Simulation summary

| crystal | space group | system | theory | remark | result | expt. |
|---|---|---|---|---|---|---|
| ZrBr | C2/m | - | PBE | - | maximum local magnetic moment 0.17 Bohr magnetons; magnetisation μ_0M 0.03 T; abs(P(E_F)) 20 %; FM stabilisation energy against the most favourable competing order -1 meV per magnetic atom | - |
| NbHfC2 | P4/mmm | - | r²SCAN | - | frequency of the lowest Γ-point optical mode (negative values denote imaginary frequencies) 188.3 cm^-1; phonon contribution to the basal-plane electrical resistivity at 300 K 28.34 micro-ohm cm; ρ_c (phonon-limited, 300 K) 17.37 micro-ohm cm; electron-phonon coupling parameter 0.762; electronic mean free path ℓ at 300 K 4.945 nm | - |
| GeO2 | P42/mnm | cell parameters taken from OsO2 | PET-OMAD-S (machine-learned potential) | without LO-TO splitting | highest-frequency Γ mode without LO–TO splitting 683 cm^-1 | unstrained GeO2 (rutile, P42/mnm): highest zone-centre phonon 870 cm⁻¹ (single crystal, B2g, Raman) |
| L12 Sn3La | - | - | PBE | - | average volume per atom 27.8 A^3/atom | volume 27.17 Å³/atom (diffraction) |
| alpha-SnO | P4/nmm | sheet, 2 layers | r²SCAN+D3(BJ) | - | cleaving energy 0.49 J/m^2 | - |
| Sr2H2IBr | P4/nmm | - | r²SCAN | - | r2SCAN-calculated ε_inf 3.85 | - |
| MgAuIn4 | P4/nbm | - | r²SCAN | - | average volume per atom 23.1 A^3/atom | - |
| CoSb2O6 | P-31m | - | r²SCAN+U | - | calculated band-gap energy 2.38 eV | CoSb2O6 (P42/mnm): optical gap 1.82 eV (powder, UV-visible spectroscopy) |
| La2Ru2Rh | Cmce | - | r²SCAN+rVV10 | - | E_f -0.28 eV atom⁻¹ | - |
| V2As | Pmmn | - | PBEsol | - | magnetic moment 0.00 μ_B/atom | - |
| V2CrNaO6 | C2/c | - | PBE | - | maximum local magnetic moment 2.20 Bohr magnetons; magnetisation μ_0M 0.10 T; abs(P(E_F)) 100 % | - |
| Hg3(SCN)2 | C2/m | - | r²SCAN+D4 | - | static dielectric constant ε_0 12.6 | - |